Simulation summary

Q: What does PBE+D3 give for cubic perovskite CsCdF3 (Pm-3m)?
A: The calculated minimum direct band gap is 4.168 eV.

Task: estimate the HSE06@PBE result for YSeH (P-6m2).
Answer: calculated minimum direct band gap 2.841 eV

Q: What does HSE06 hybrid DFT give for tetragonal ordered Sc0.5Al0.5N (P-4m2, No. 115)?
A: The calculated minimum direct band gap is 4.262 eV.

Q: What does PBE0@PBE give for antifluorite Rb2S (Fm-3m) (-0.8% biaxial strain in the (001) plane)?
A: The calculated minimum direct band gap is 4.227 eV.

Task: estimate the HSE06@PBE result for wurtzite BN (-0.8% biaxial strain in the (11-20) plane).
Answer: calculated minimum direct band gap 10.02 eV
Experiment gives BN (hexagonal layered, P63/mmc) a smallest direct gap of 6.36 eV (film, 300 K, photocurrent excitation spectroscopy).

Q: What does DFT (PBE) give for trigonal K2PdC2 (P-3m1, No. 164) (+0.5% uniaxial strain along [0001])?
A: The calculated minimum direct band gap is 1.390 eV.
Measurements on unstrained K2PdC2 (P-3m1) find a smallest direct gap of 2.55 eV (powder, diffuse reflectance).

Q: What does HSE06 hybrid DFT give for hexagonal Na3P (P63/mmc)?
A: The calculated minimum direct band gap is 1.105 eV.

Task: estimate the HSE06@PBE result for orthorhombic InAl2P3 (Imm2, No. 44) (on the lattice of GaAl2P3).
Answer: calculated minimum direct band gap 2.230 eV